crystal & symmetry & case & lab value & theory & remark & result \\
\hline
Sc2Mg2Ag2AuZn & P-4m2 & - & - & DFT-r2SCAN & - & atomic volume 18.4 Å^3/atom \\
Gd2IrPb & P4/mmm & - & - & DFT-r2SCAN & - & principal component of the electric field gradient at the gadolinium site -2.53 ×10²¹ V/m²; η_Q(Gd) 0.00; magnitude of the Gd quadrupole coupling constant 77.7 MHz; highest nuclear quadrupole resonance frequency of gadolinium 38.8 MHz; principal component of the electric field gradient at the lead site -41.7 ×10²¹ V/m²; η_Q(Pb) 0.00 \\
La2HfO5 & C2/c & - & - & DFT-r2SCAN & - & principal component of the electric field gradient at the lanthanum site 20.7 ×10²¹ V/m²; η_Q(La) 0.39; magnitude of the La quadrupole coupling constant 103 MHz; highest nuclear quadrupole resonance frequency of lanthanum 21.7 MHz; principal component of the electric field gradient at the hafnium site 27.5 ×10²¹ V/m²; η_Q(Hf) 0.54 \\
K2Rh2NpSe6 & C2/m & - & - & r2SCAN+rVV10 & - & computed minimum direct band gap 1.17 eV; computed band gap with SOC 1.01 eV \\
LaAlTeO6 & P-31c & - & - & DFT-r2SCAN & - & magnitude of the Al quadrupole coupling constant 1.14 MHz; highest nuclear quadrupole resonance frequency of aluminum 0.343 MHz; principal component of the electric field gradient at the tellurium site 1.92 ×10²¹ V/m²; η_Q(Te) 0.00; principal component of the electric field gradient at the oxygen site 9.89 ×10²¹ V/m²; η_Q(O) 0.34 \\
HfVO3 & R-3 & (0001) surface & - & r2SCAN+U & - & surface formation energy 1.23 J m⁻² \\
BaPd2InSb & P4/nmm & - & - & r2SCAN+rVV10 & - & 5d-projected local density of states at the Fermi level per eV per barium atom 0.29; 4d-projected local density of states at the Fermi level per eV per palladium atom 0.17; 5s-projected local density of states at the Fermi level per eV per indium atom 0.044; 5p-projected local density of states at the Fermi level per eV per indium atom 0.47; 5s-projected local density of states at the Fermi level per eV per antimony atom 0.039; 5p-projected local density of states at the Fermi level per eV per antimony atom 0.40 \\
CsLi3Sr4Cl12 & Im-3 & - & - & r2SCAN+rVV10 & - & E_above_hull 93 meV atom⁻¹; cohesion energy 4.00 eV/atom; density 2.73 g cm⁻³ \\
Mg5AgGa6 & Immm & - & - & DFT-r2SCAN & - & unscreened Drude plasma energy 8.63 eV; minimum unscreened plasma energy over polarizations 8.33 eV; lowest plasmon frequency 13.27 eV; −ε_1/ε_2 at 633 nm 0.84; fraction of incident sunlight absorbed by an opaque specimen 17 %; fraction of daylight transmitted by a 10-nm-thick film 16 % \\
YScN2 & Cmmm & - & - & DFT-HSE06 & - & computed E_gap 0.98 eV \\
C14H8Se2 & P21/c & at 3 GPa & C14H8Se2 (P21/c) at ambient pressure: volume 12.07 Å³/atom (298 K, diffraction) & HSE06+D3 & - & atomic volume 10.0 Å^3/atom \\
Nb2Sn3Ge & Fdd2 & - & - & DFT-r2SCAN & - & formation enthalpy -0.09 eV/atom \\
M′-fergusonite-structured YTaO4 (−111) with a Pt (111) overlayer & - & - & - & r2SCAN+rVV10 & - & interfacial separation 2.05 Å \\
RhPb2 & Fm-3m & - & - & DFT-HSE06 & doubtful & DOS near E_F (about ±0.4 eV) 0.455 states/eV per atom \\
CuMg2InS4 & I-42m & - & - & DFT-r2SCAN & signs depend on the cell's orientation & electronic contribution to the electro-optic coefficient r63 0.63 pm/V; electronic contribution to the electro-optic coefficient r41 0.70 pm/V \\
In5GaS8 & I-4 & 300 K & - & DFT-r2SCAN & - & upper cut-off frequency enclosing 50% of the integrated spectral thermal conductivity κ(ω) 37 cm⁻¹; upper cut-off frequency enclosing 90% of the integrated spectral thermal conductivity κ(ω) 134 cm⁻¹ \\
Tl6TeO12 & R-3 & - & - & DFT-r2SCAN & - & 5p-projected electron count per Te site in the occupied bands 1.3; barycentre of the filled part of the Te 5p band referenced to the valence band edge E_v -4.75 eV; 2p-projected electron count per O site in the occupied bands 4.9; barycentre of the filled part of the O 2p band referenced to the valence band edge E_v -2.07 eV \\
Cs2TeCl6 (100) (Fm-3m) with a BiOF (001) (P4/nmm) overlayer & - & - & - & r2SCAN+rVV10 with HSE06 band edges & - & VBO (BiOF − Cs2TeCl6) -1.57 eV \\
K2MnS2 & Ibam & - & - & r2SCAN+rVV10 and HSE06 & - & clamped-ion dielectric permittivity ε(∞) 3.53; ionic dielectric constant ε_ion 3.24; RI 1.88; birefringence Δn 0.158; reflectivity below the band gap 0.093; electronic dipole polarizability 14.3 Å³ per formula unit \\
Bi2MnTe4 & R-3m & - & - & BLYP & it relaxed far from the starting structure; from a calculation that gave no moduli & stiffness matrix element C11 32.2 GPa; stiffness matrix element C12 11.7 GPa; stiffness matrix element C13 0.0 GPa; stiffness matrix element C33 0.0 GPa; stiffness matrix element C44 0.0 GPa; stiffness matrix element C66 10.3 GPa \\
Zr3NiIr2Zn3 & P-62m & - & - & DFT-r2SCAN & - & computed band gap with SOC 0.00 eV \\
Mg2CoSe3 & Imm2 & - & - & r2SCAN+rVV10 & - & atomic volume 20.5 Å^3/atom \\
La2Pd2O5 & P42/m & - & - & DFT-r2SCAN & - & hole effective mass in the ab plane 7.2 m_0; effective mass of holes in the c direction 2.7 m_0 \\
crystalline HfAlN2 on top of a-Al2O3, with 7 O/nm² at the interface & - & - & - & r2SCAN with HSE06 band edges & a learned potential made the glass; doubtful & p-type barrier height 2.573 eV \\